Calculated properties

Mg2GaGe (C2) / PET-OMat-S (machine-learned potential) / highest zone-centre vibration of the computed cell 271.6 cm⁻¹
Ca3Ti2O7 (calcium titanium oxide) (Cmc2_1, orthorhombic), point defect Ca(Ti) / r2SCAN with HSE06 band edges / transition level above valence band (-1/-2) 1.31 eV / transition level below conduction band (-1/-2) 2.75 eV
Sc2S (scandium sulfide) (P6_3mc, hexagonal) / SCAN / density of states within about 0.2 eV of the Fermi level 0.909 states/eV per atom
C13H13N3O2S (P-1, triclinic) / r2SCAN+rVV10 shifted to the HSE06 gap / refractive index at long wavelengths 1.80 / electronic permittivity 3.22 / refractive index at 589 nm 1.85 / birefringence at long wavelengths 0.372 / birefringence at 589 nm 0.436 / Abbe number 18
CuAu-type In0.5Ga0.5As, Te(As)–V(In) pair, an ordered alloy / r2SCAN meta-GGA (remark: v_In can rearrange into a lower defect) / binding energy (positive if they attract) (Te_As(+1) + v_In(-1) → Te_As–v_In(0)) 0.83 eV / binding energy (positive if they attract) (Te_As(+1) + v_In(-2) → Te_As–v_In(-1)) 1.08 eV
dithorium oxide phosphate (Th2O(PO4)2) (Cmce, orthorhombic), (100)-oriented surface, top layer 2 O, then Th2O5P2, from the bulk band edges / r2SCAN meta-GGA / surface electron affinity 1.7 eV
C6H4BrNO (P2_1/c, monoclinic) / r2SCAN+rVV10 / volume 12 Å³ per atom [experimental value: volume 12.52 Å³/atom (290 K, diffraction)]
C2 O1 Zr8 (C2/m, monoclinic) / r2SCAN meta-GGA / interband ε2 (3 eV) 12 / interband ε2 (5 eV) 8.6
Bi1 I1 O2 Sr1 (Cmcm, orthorhombic), at 300 K / r2SCAN meta-GGA / lattice thermal conductivity 3.2 W/(m K) / isotopically pure lattice thermal conductivity 3.2 W/(m K) / lattice thermal conductivity in 100 nm grains 2.5 W/(m K) / lattice thermal diffusivity 2.0 mm²/s / isochoric heat capacity 1.58 MJ/(m³ K) / heat capacity weighted anharmonic linewidth percent of frequency 2.2
Cl1 I1 Zr1 (C2/m, monoclinic), two-dimensional (2D) nanosheet, 2 layers / r2SCAN+D3(BJ) / surface ionization energy 4.3 eV
intermetallic Zr3Ag2 (I4/mmm, tetragonal) / r2SCAN meta-GGA / mean Bader basin volume (Zr) 20.4 Å³ / mean Bader basin volume (Ag) 21.0 Å³
intermetallic CoPd4In3 (P2/m, monoclinic), +1.6% biaxial strain in the (001) plane / HSE12 / density of states within about 0.4 eV of the Fermi level 0.247 states/eV per atom / largest spin moment on one atom 2.000 μB
Sr(OH)2·H2O (Pmc2_1, orthorhombic) / r2SCAN+rVV10 / energy of formation -1.7 eV per atom [experimental value: formation enthalpy -302.3 kcal/mol for Sr(OH)2(H2O) (298 K)]
K3Ir2H9 (P63/mmc) / r2SCAN meta-GGA / electron mass (in the ab plane) 1.6 m_e / electron mass (along c) 0.72 m_e
intermetallic HfTa5Mn4 (P4/mmm, tetragonal) / r2SCAN meta-GGA / states at the Fermi level per eV per atom of its element (Hf 5d) 0.69 / states at the Fermi level per eV per atom of its element (Ta 5d) 0.44 / states at the Fermi level per eV per atom of its element (Mn 3d) 0.28
MgZnTe2 (I-42d), (102) surface / r2SCAN+rVV10 / surface energy 0.5 J/m²